First-principles data

Ag2Cu2O3 (space group I4_1/amd) by r²SCAN -> rms vibrational amplitude of silver in the c direction at 298 K 0.135 angstrom, rms vibrational amplitude of silver in a direction perpendicular to c at 298 K 0.134 angstrom, rms vibrational amplitude of copper in the c direction at 298 K 0.090 angstrom, rms vibrational amplitude of copper in a direction perpendicular to c at 298 K 0.099 angstrom, rms vibrational amplitude of oxygen in the c direction at 298 K 0.094 angstrom, rms vibrational amplitude of oxygen in a direction perpendicular to c at 298 K 0.115 angstrom
V3Mo2 (space group R-3m), under uniaxial strain of -0.75% in the [0001] direction by HSE06 -> minimum optical phonon frequency ω_min at the Γ point (imaginary modes negative) 208.1 cm⁻¹
Rb2FeIF6 (space group I4/mmm) by r²SCAN+U -> CBM effective mass 4.60 m_0
film of face-centered cubic Pb(110) on zircon-type ZrSiO4(110) by r²SCAN+rVV10 (remark: this method failed a lab check: work of separation) -> ideal work of separation (W_sep) 0.318 J/m2
crystalline ReW gate electrode on a-ZrO2, interfacial oxygen 4.5 nm⁻² by r²SCAN (remark: a learned potential made the glass) -> work function of the separated electrode 5.400 eV, W_sep (unrelaxed) 2.685 J/m2
Co4H (space group P-3m1) by r²SCAN -> bulk elastic modulus 218 GPa
CeOs2Si2 (space group I4/mmm) by GGA-PBEsol -> upshift of the highest-wavenumber Raman line at 1% compressive linear strain 32.2 cm⁻¹
rocksalt erbium monoantimonide (space group Fm-3m), 121Sb Mössbauer spectroscopy by r²SCAN+rVV10 -> isomeric shift of Sb referred to InSb 1.54 mm/s, Mössbauer quadrupole coupling of antimony 0.00 mm/s
wurtzite zinc monoxide (space group P6_3mc), Zn-site Ce by r²SCAN with HSE06 band edges (remark: further charges may be stable) -> ZPL energy for hole capture by the +1 charge state 1.66 eV, Franck-Condon shift dFC for capture of a hole by a center of charge +1 0.44 eV, average phonon energy ⟨ħω⟩ for hole trapping at a defect of charge +1 57 meV, lower limit of the Huang-Rhys parameter for hole capture at q = +1 7.7, classical activation energy for non-radiative capture of a hole by the defect with charge +1 0.84 eV, photoluminescence peak energy for radiative recombination of a valence-band hole with the defect in charge state +1 1.22 eV
Ga3Bi2 (space group R-3c) by r²SCAN+rVV10 -> NN Ga–Ga separation 2.85 angstrom, dNN(Ga–Bi) 2.93 angstrom
Rb2MnCl6 (space group Fm-3m), T = 300 K by r²SCAN+U+rVV10 -> cutoff frequency for 50% of the phonon heat transport 37 cm⁻¹, cutoff frequency for 90% of the phonon heat transport 75 cm⁻¹
C8H7NdO9 (space group P-1) by r²SCAN+rVV10 -> C45 1.4 GPa, C46 -4.3 GPa, C56 5.8 GPa
low-temperature monoclinic barium bismuth oxide (space group P2_1/c), electrons in the conduction band by HSE06 with spin–orbit coupling -> highest power factor normalised by the relaxation time at 300 K 6.0 ×10¹⁰ W/(m K² s), highest power factor normalised by the relaxation time at 600 K 21 ×10¹⁰ W/(m K² s), highest power factor normalised by the relaxation time at 900 K 40 ×10¹⁰ W/(m K² s)
Co2FeAl (space group Fm-3m) by GGA-PBEsol -> mean density of states in a window of roughly ±0.4 eV centred on EF 0.455 states/eV per atom, degree of spin polarisation around EF -4.33 %, highest spin magnetic moment among all atomic sites 2.730 μB [lab value: CoFe0.5Al0.5 (Pm-3m): ordered moment = 2.68 μB (film, 10 nm, for Fe, 300 K, XMCD sum rules)]
BiMgGa2O6 (space group C2/c) by r²SCAN -> C44 70.6 GPa, C55 63.3 GPa, C66 41.3 GPa, C15 6.6 GPa, C25 15.5 GPa, C35 -2.6 GPa
CaFe2Si2 (space group I4/mmm) by r²SCAN -> dNN(Fe–Si) 2.37 angstrom, dNN(Ca–Si) 3.03 angstrom
Sc2Zr3Fe2 (space group C2/m) by r²SCAN -> centroid of the Sc-projected phonon DOS 171 cm⁻¹, centroid of the Zr-projected phonon DOS 140 cm⁻¹, centroid of the Fe-projected phonon DOS 163 cm⁻¹
Lu4Zr3O12 (space group P1), electrons in the conduction band by r²SCAN with spin–orbit coupling -> Seebeck coefficient S at T = 600 K and doping concentration 1e+18 cm⁻³ -765 μV/K, Seebeck coefficient S at T = 600 K and doping concentration 1e+19 cm⁻³ -567 μV/K, Seebeck coefficient S at T = 600 K and doping concentration 1e+20 cm⁻³ -369 μV/K, Seebeck coefficient S at T = 600 K and doping concentration 1e+21 cm⁻³ -174 μV/K
LaTi2Ni2 (space group I4/mmm) by r²SCAN -> absorptive part of the interband relative permittivity at 3 eV 14, absorptive part of the interband relative permittivity at 5 eV 9.3
Hf2(CN2)N2 (space group P-3m1) by r²SCAN+rVV10 -> volumetric mass density 8.28 g/cm³, energy relative to the most stable decomposition products -34 meV per atom, cohesive energy 7.12 eV per atom
CH4N2Se (space group P2_12_12), under an applied pressure of 3 GPa by HSE06+D3 -> calculated min. direct gap 3.854 eV, direction-averaged hole mass mh (harmonic mean) 0.900 m_0
CoPtNi3 (11-20) (space group R3m), 7.7 Å thick film by GGA-PBEsol -> mean NN distance 2.383 angstrom, film thickness t from the outermost nuclear positions 6.754 angstrom, shortest interatomic distance 2.295 angstrom
dibarium trisilicate (Ba2Si3O8) (space group P2_1), O-site N, Wyck. 2a, frac. coords. 0.5 0.36 0.71 by r²SCAN with HSE06 band edges -> E_ZPL (electron capture, initial charge 0) 4.12 eV, relaxation energy E_rel (electron capture, initial charge 0) 1.36 eV, average vibrational quantum for electron capture by a centre of charge 0 86 meV, lower bound on the Huang–Rhys factor S for electron capture in charge state 0 15.7, emission maximum assuming radiative electron capture by a center of charge 0 2.76 eV
β-carborundum, Si-site B by HSE06 -> (0/−) acceptor level above the valence band 0.40 eV, (0/−) acceptor level below the conduction band 1.83 eV [lab value: SiC (3C, F-43m): defect level above the valence band = 0.3 eV (for B, acceptor, shallow level), defect level above the valence band = 0.735 eV (for B, 300 K, acceptor)]